a Pourbaix diagram (r2SCAN, with tabulated energies of ions and oxides) gives Mg2ZrIr3 [No. 65] (pH: 7) a driving force to decompose in water at pH 7 and −1 V of 1.07 eV per atom, a share of its atoms other than O and H that dissolve or leave as gas at pH 7 and −1 V of 0.00 % and a volume of the solids with oxygen that it turns into at pH 7 and −1 V, over its own of 0.00.